Computed values

According to HSE, NdCrO<sub>3</sub> (neodymium chromium oxide) in Pnma (remark: 4f moments left out) has a site magnetic moment (max.) of 2.40 Bohr magnetons, a magnetisation μ<sub>0M</sub> of 0.00 T and an energy of the lowest non-ferromagnetic order relative to the ferromagnetic state of -47 meV per magnetic atom. In the lab, it shows an ordered moment of 2.6 μB (orthorhombic perovskite, for Cr, neutron diffraction). According to r²SCAN, Ba<sub>2</sub>PbTiO<sub>6</sub> (barium lead titanium oxide) in Pmm2 (ε_[100] = -2.4%, uniaxial) has a longest center-to-vertex distance in the Pb coordination polyhedron of 2.212 Å and an average Poisson strain of 0.691 %. At the PBEsol on HSE06 bands + SOC level, YAlN<sub>2</sub> (yttrium aluminum nitride) in P3m1 (-1.5% equibiaxial strain in (0001)) shows a mean mobility of electrons over crystal directions at 300 K of 358.2 cm² V⁻¹ s⁻¹, an average in-plane electron mobility at 300 K (strain plane) of 385.5 cm² V⁻¹ s⁻¹, an electron drift mobility at 300 K, perpendicular to the strain plane of 303.8 cm² V⁻¹ s⁻¹, a μ<sub>p</sub> at 300 K (isotropic average) of 17.93 cm² V⁻¹ s⁻¹, a mean mobility of holes parallel to the strained plane at 300 K of 20.86 cm² V⁻¹ s⁻¹ and a μ<sub>h</sub>,⊥ (⊥ to strained plane, T = 300 K) of 12.06 cm² V⁻¹ s⁻¹. According to GGA-PBEsol, LaNi<sub>2</sub>Si<sub>2</sub> (lanthanum nickel silicide) in I4/mmm has a theoretical density of 6.535 g/cm3, an average nearest-neighbor distance of 2.488 Å, a unit cell dimension a of 4.077 Å, a cell length c of 9.554 Å and an average of the 5 shortest interatomic distances from the Si site of 2.368 Å. When LaNi2Si2 (I4/mmm) is measured, a = 4.112, c = 9.712 Å (polycrystal, Guinier powder X-ray diffraction). According to GGA-PBE, Li<sub>3</sub>Sr<sub>4</sub>Ag intermetallic in Im-3m has an atomic volume of 35.1 Å³/atom. At the r2SCAN+U level, NaCo2O4 in P-1, triclinic shows a theoretical density of 4.52 g/cm3 and an energy relative to competing phases of -1 meV atom⁻¹. According to r2SCAN, with a core hole, LaCoSi2 in Cmcm (element: Co) has a mean Co 2p3/2 core-level binding energy from core-hole calculations of 777.83 eV and a range of Co 2p3/2 core-level binding energies across sites of 0.00 eV. According to GGA-PBEsol, AgCu<sub>2</sub>S<sub>2</sub> (silver copper sulfide) in P-42<sub>1</sub>m has a calculated bandgap of 0.00 eV. According to DFT-LDA, α-quartz SiO<sub>2</sub> in P3<sub>1</sub>21 has an atomic volume of 12.2 Å³/atom. As measured, SiO2 (P3121) has a volume of 12.62 Å³/atom (diffraction). According to r²SCAN, GaAl<sub>3</sub>As<sub>3</sub>Bi in R3m has a calculated energy separation between the highest filled and lowest empty states of 0.000 eV. At the r2SCAN+rVV10 level, YAgSe<sub>2</sub> (yttrium silver selenide) in Pnma shows a net magnetic moment μ of 0.00 μB per atom. According to r²SCAN, Sc<sub>2</sub>O<sub>2</sub>S in P-3m1 (temperature: 300, carriers: holes, doping: 19) has a hole deformation potential of 4.6 eV, an ε<sub>inf</sub> specified in the AMSET settings of 5.8, a zero-frequency dielectric constant ε(0) given to AMSET of 17.9, a polar phonon effective energy ħω_eff of 65 meV and a longitudinal modulus used as AMSET input of 256 GPa. At the HSE06 with charged-cell correction level, 4H-SiC:Al ([Al] = 10^20.15 cm⁻³, growth temperature 2200 °C, anion share 1) shows an acceptor level above the valence band maximum of 0.213 eV. At the r2SCAN+U level, Cs<sub>3</sub>CoFeO<sub>5</sub> (cesium cobalt iron oxide) in Ama2 shows a theoretical density of 4.44 g/cm3 and an energy relative to competing phases of 41 meV atom⁻¹. At the GGA-PBE level, KSiF<sub>5</sub> in P4<sub>2</sub>nm shows a calculated smallest valence-to-conduction band separation at the same k-point of 6.51 eV. At the r2SCAN+rVV10 level, CaSn<sub>2</sub>F<sub>6</sub> (calcium tin fluoride) in P3 shows a theoretical density of 4.26 g/cm3, an energy relative to competing phases of 66 meV atom⁻¹ and a cohesive energy of 4.61 eV atom⁻¹. According to r2SCAN+rVV10, BiAs<sub>2</sub>Te<sub>3</sub>I<sub>3</sub> in R3 has a net magnetic moment μ of 0.00 μB per atom. According to r²SCAN, CaCd3 in P63/mmc has a calculated bandgap of 0.00 eV. At the WC level, LiGaO<sub>2</sub> (lithium gallium oxide) in I4<sub>1</sub>/amd (lattice fixed to that of LiInO<sub>2</sub>) shows a calculated direct gap E<sub>g</sub>,dir of 2.144 eV. When unstrained LiGaO2 (orthorhombic, Pna21) is measured, the band gap is 5.6 eV. According to GGA-PBE, TaHf<sub>2</sub>N<sub>3</sub> (tantalum hafnium nitride) in P-6m2 has an electronic density of states near the Fermi level (within about 0.2 eV) of 0.578 states/eV per atom. According to PBEsol, Reuss's bound at 300 K, CrB-type NbB has a PBEsol Reuss bulk modulus K<sub>R</sub> at 300 K of 270 GPa. According to r²SCAN, Rb2NaRhF6 in Fm-3m, cubic has a theoretical density of 4.50 g/cm3, an energy relative to competing phases of -61 meV atom⁻¹ and a cohesive energy of 3.99 eV atom⁻¹. When it is measured, the density is 4.42 g/cm³ (elpasolite, powder). At the r²SCAN level, alpha-Al<sub>2</sub>ZnS<sub>4</sub> shows a calculated bandgap of 2.91 eV. Measurements on Al2ZnS4 (Fd-3m) find a band gap of 3.42 eV (spinel). According to GGA-PBE, Sc<sub>5</sub>Ga<sub>3</sub> intermetallic in P6<sub>3</sub>/mcm has an atomic volume of 21.2 Å³/atom. At the r²SCAN level, YBO<sub>3</sub> in C222<sub>1</sub> shows a net magnetic moment μ of 0.00 μB per atom. At the r²SCAN level, BaFeAlH<sub>6</sub> (barium iron aluminum hydride) in P312 shows a theoretical density of 4.07 g/cm3, an energy relative to competing phases of 60 meV atom⁻¹, a cohesive energy of 2.99 eV atom⁻¹ and an electronic density of states at the Fermi level N(E<sub>F</sub>) of 0.18 per eV per atom. At the HSE06 defect energies with mass action level, niobium-doped WS<sub>2</sub> with a dopant concentration of 10^19.6 cm⁻³, grown at 600 °C and anion share 0 shows a log₁₀ of the valence-band hole concentration in cm⁻³ of 18.48 and a dopant chemical potential relative to saturation of 0.0163 eV. According to Boltzmann equation in r2SCAN+rVV10, with K's mass set to 132.9, CsKPd<sub>2</sub>Se<sub>4</sub> (cesium potassium palladium selenide) in C222<sub>1</sub> (temperature: 300, mass of: K, mass: 132.9) has a r²SCAN BTE mode-averaged phonon linewidth normalized by frequency at 300 K with mass substitution on one element of 9.2 %. According to r²SCAN, BaZn2N2 in P-3m1 has a bulk elastic modulus of 109 GPa. At the rev-vdW-DF2 level, BaPb2O3 in Cm shows an atomic volume of 19.6 Å³/atom. According to r2SCAN+rVV10, TlLuMg<sub>3</sub>S<sub>5</sub> (thallium lutetium magnesium sulfide) in P2/m has a theoretical density of 5.01 g/cm3, an energy relative to competing phases of 34 meV atom⁻¹ and a cohesive energy of 4.44 eV atom⁻¹. At the GGA-PBE level, SbGa2P2As in Imm2 shows a calculated bandgap of 0.00 eV.